Simulation summary

formula & space group & system & theory & remark & result & lab value \\
\hline
PtSi$_{3}$ in contact with amorphous HfSiO$_{4}$ & - & - & r2SCAN with HSE06 band edges & a learned potential made the glass; doubtful & hole injection barrier 4.528 eV & - \\
B2 La2 N2 Ni1 Rh1 & P-4m2 & neutral vacancy on the nitrogen sublattice (VN), 32 atoms per supercell & DFT (LDA) & - & density of states within about 0.4 eV of the Fermi energy 0.350 states/eV per atom & - \\
α-LiBi & - & - & optB86b-vdW & - & density of states within about 0.2 eV of the Fermi energy 0.323 states/eV per atom; average v$_{F}$ 13.43 10⁵ m/s & - \\
Ga1 O2 Tl1 & Ima2 & - & DFT-r2SCAN & - & formation enthalpy -1.57 eV per atom & - \\
CrMn3Co4 & I4/mmm & - & DFT-r2SCAN & - & mean Bader charge on chromium atoms 0.68 e; mean Bader charge on manganese atoms 0.43 e; mean Bader charge on cobalt atoms -0.50 e & - \\
Cu3 Ga2 Ni4 & P-3m1 & - & DFT-r2SCAN & - & ratio of absorption cross-section to particle volume for a small sphere suspended in water at wavelengths of 400 to 700 nm 24 μm²/μm³; ratio of absorption cross-section to particle volume for a small sphere suspended in water at wavelengths of 700 to 1350 nm 5.0 μm²/μm³ & - \\
ordered Cd$_{0.6}$Zn$_{0.4}$Se$_{0.6}$S$_{0.2}$Te$_{0.2}$ & Cm & - & Stillinger-Weber (force field) & - & lowest zone-centre optic mode frequency (negative when imaginary) 59.86 cm⁻¹ & - \\
Y6SbTe5 & C2/m & - & r2SCAN+rVV10 & - & unscreened free-electron (Drude) plasma energy 4.56 eV; lowest principal unscreened plasma frequency 4.36 eV; lowest plasmon energy 15.86 eV; solar absorptance α$_{s}$ (opaque) 48 %; T$_{lum}$ (film thickness 10 nm) 76 %; width of the photon-energy range with hyperbolic dispersion 0.00 eV & - \\
Cu2 Mn1 S4 Si1 & I-42m & - & DFT-r2SCAN & - & E_above_hull 0.0 meV per atom; E$_{coh}$ 4.15 eV per atom; density ρ 3.83 g/cm³ & Cu2 Mn1 S4 Si1 (orthorhombic, Pmn21): density 3.7431 g/cm³ (calculated from X-ray cell) \\
F3 Mo1 & Pm-3m & - & r2SCAN+U & - & V/N 17.4 Å³/atom & volume 14.81 Å³/atom (diffraction) \\
Ba2 Ga1 Si3 Zn4 & P-4m2 & - & DFT-r2SCAN & - & unscreened free-electron (Drude) plasma energy 3.75 eV; lowest principal unscreened plasma frequency 1.58 eV; lowest plasmon energy 12.33 eV; solar absorptance α$_{s}$ (opaque) 46 %; T$_{lum}$ (film thickness 10 nm) 23 %; width of the photon-energy range with hyperbolic dispersion 0.00 eV & - \\
GaS2BrO8 & C2/m & - & DFT-r2SCAN & - & E_above_hull 56 meV per atom; E$_{coh}$ 4.01 eV per atom; density ρ 3.19 g/cm³ & - \\
Cs3OBr & P63/mmc & - & r2SCAN+rVV10 & - & modulus of elasticity in shear 5 GPa; Young's modulus 14 GPa & - \\
Ba1 Ca1 Pb1 & P4/nmm & - & DFT-PBEsol & without LO-TO splitting & highest phonon wavenumber at q = 0 (without LO–TO splitting) 188 cm⁻¹ & - \\
alpha-Al$_{2}$O$_{3}$ & R-3c & hydrogen-vacancy pair (H$_\text{i}$–V$_\text{Al}$) & DFT-HSE06 & the host may rearrange around v_Al–H_i(+2); the host may rearrange around v_Al(+1); v_Al can rearrange into a lower defect & E$_{b}$ (V$_\text{Al}$ (q = +1) + H$_\text{i}$ (q = +1) -> (V$_\text{Al}$-H$_\text{i}$) (q = +2), isolated defects minus complex) 1.46 eV & - \\
Na2 O8 Pd1 S2 & P-1 & - & DFT-r2SCAN & - & n-type DOS effective mass 19 m₀; effective DOS N$_{c}$ (T = 300 K) 2e+21 cm^-3; energy offset of the second conduction band from the first 3.37 eV; effective hole mass 12 m₀; effective hole mass for density of states calculations 14 m₀; N$_{V}$ (300 K) 1.3e+21 cm^-3 & - \\
Ga1 Pt1 Tb1 & Pnma & - & DFT-r2SCAN & - & Ga 4p orbital occupancy per atom 2.3; occupied Ga 4p band center relative to the Fermi level -2.92 eV & - \\
Sr2P4O12·6H2O & P-1 & - & DFT-r2SCAN & - & effective mass of electrons (24° from the normal to the a–c plane) 0.51 m₀; m$_{e}$* at 12° from [01−1] 0.52 m₀; effective electron mass at 15° to the a direction 0.53 m₀ & - \\
Al1 Co3 Mo2 & P4/mmm & with the lattice vectors of Ti$_{3}$Mo$_{2}$Al & DFT-PBEsol & - & magnetization M 0.76 μB/atom & - \\
Co1 Ru1 Se4 & P2$_{1}$/c & - & DFT-r2SCAN & - & principal EFG component V$_{zz}$ at the Co site -2.97 ×10²¹ V/m²; cobalt electric field gradient (EFG) asymmetry parameter 0.20; Co quadrupolar coupling constant C$_{Q}$ (absolute value) 30.2 MHz; maximum cobalt nuclear quadrupole resonance (NQR) frequency 6.44 MHz; principal EFG component V$_{zz}$ at the Ru site -4.07 ×10²¹ V/m²; ruthenium electric field gradient (EFG) asymmetry parameter 0.57 & - \\
orthorhombic InS (010) with a tetragonal Bi$_{2}$O$_{2}$Se (101) overlayer & - & - & r2SCAN+rVV10 with HSE06 band edges & - & valence-band offset (Bi$_{2}$O$_{2}$Se minus InS) 1.47 eV; conduction-band offset (Bi$_{2}$O$_{2}$Se minus InS) 0.532 eV & - \\
langasite-type La$_{3}$Zn$_{3}$Ge$_{2}$SbO$_{14}$ & - & - & DFT-r2SCAN & - & V/N 13.7 Å³/atom & La3Zn3Ge2SbO14 (C2): volume 13.53 Å³/atom (diffraction) \\
Co4 In3 Pd2 Sc3(11-20) surface & P-3m1 & - & DFT-r2SCAN & - & γ$_{surf}$ 1.55 J/m² & - \\
Al2 Ga1 N3 & Cc & - & DFT-r2SCAN & - & elastic stiffness constant C$_{44}$ 108 GPa; elastic stiffness constant C$_{55}$ 108 GPa; elastic stiffness constant C$_{66}$ 145 GPa; elastic stiffness constant C$_{15}$ 52.8 GPa; elastic stiffness constant C$_{25}$ -52.6 GPa; elastic stiffness constant C$_{35}$ -0.5 GPa & - \\
Na4 O8 Rh3 Sc1 & R-3m & - & DFT-r2SCAN & - & m$_{e}$* (∥ ab) 0.94 m₀; conduction-band effective mass along c 1.2 m₀ & - \\
AlSb & F-43m & +1.5% shear strain between [110] and [001] & DFT-HSE06 & - & lowest zone-centre optic mode frequency (negative when imaginary) 317.5 cm⁻¹ & - \\
D022 NbPd3 & I4/mmm & -3% biaxial strain in the (110) plane & PET-OMAD-S (machine-learned potential) & - & E$_{strain}$ 32.39 meV per atom; direction-averaged in-plane stress σ$_{ip}$ (positive for tension) -11.84 GPa & - \\
V2NiRh5 & I4/mmm & - & DFT-r2SCAN & - & magnetization M 0.09 μB/atom & - \\
Ag1 Ba1 Mg1 Pd1 & R3m & - & DFT-r2SCAN & - & ratio of absorption cross-section to particle volume for a small sphere suspended in water at wavelengths of 400 to 700 nm 32 μm²/μm³; ratio of absorption cross-section to particle volume for a small sphere suspended in water at wavelengths of 700 to 1350 nm 6.5 μm²/μm³ & - \\
C9H13N4NdO9 & P-1 & - & r2SCAN+rVV10 shifted to the HSE06 gap & - & static refractive index n(0) 1.79; high-frequency dielectric constant ε$_{∞}$ 3.19; optical constant n at 589 nm 1.83; birefringence in the long-wavelength limit 0.348; Δn at 589 nm 0.395; ν$_{d}$ 23 & - \\
Ag2 F8 Sc1 Sr1 & P-1 & - & DFT-HSE06 & - & high-frequency dielectric constant ε$_{∞}$ 4.59; refraction index 2.14; Δn 1.440; sub-bandgap reflectance 0.132; α$_{el}$ 22.1 Å³ per formula unit & - \\
Ba1 Sb12 V4 & Im-3 & double counting: fixed, kelvin: 600 & PBEsol+DMFT at 600 K with a fixed double counting & - & magnetic-ion character at the poorer band edge in DMFT, set to 0 if gapless or if a wide band determines the gap 0.00 % & - \\